Calculations on BeTe in F-43m with HSE06+D3 yield a volume of 21.3 Å³/atom. Calculations on Ru4Al3In9 in P1 (biaxially strained by +2.4% in the (001) plane) with GGA-PBEsol yield a volume of 21.3 Å³/atom. Calculations on full-Heusler Co2FeSi with vdW-DF-cx yield a volume of 10.8 Å³/atom. Calculations on Ca3Mg2Au4 in C2/m with r²SCAN yield a volume of 23.7 Å³/atom. Calculations on SnSF2 in P1 with r²SCAN+rVV10 yield a volume of 18.1 Å³/atom. With SCAN, we obtain for PbSbO2Br in I4mm a volume of 19.5 Å³/atom. With r²SCAN, we obtain for B2Al4N5As in P3m1 a volume of 10.8 Å³/atom. With r²SCAN, we obtain for Sc8C3As2 in C2/m a volume of 19.3 Å³/atom. With r²SCAN, we obtain for VNi8B2 in C2/m a volume of 9.9 Å³/atom. With r²SCAN, we obtain for Cs4TaNb3N8 in P-4 a volume of 21.3 Å³/atom. Calculations on LaMgON in Pmc21 with r²SCAN yield a volume of 16.4 Å³/atom. Calculations on cyclohexasulfur (sulfur) with vdW-DF-cx yield a volume of 22.1 Å³/atom. In experiments on it, the volume is 23.56 Å³/atom (183 K, diffraction). Calculations on Ba2Ga in Pnma with vdW-DF3-opt2 yield a volume of 43.8 Å³/atom. Calculations on Li2MgPb in Fm-3m with r²SCAN yield a volume of 19.4 Å³/atom. In experiments on it, the volume is 19.49 Å³/atom (diffraction). With HSE03, we obtain for La3Tl2Al in C2/m a volume of 30.3 Å³/atom. Calculations on TiMnSn4 in P6222 with r²SCAN yield a volume of 21.8 Å³/atom.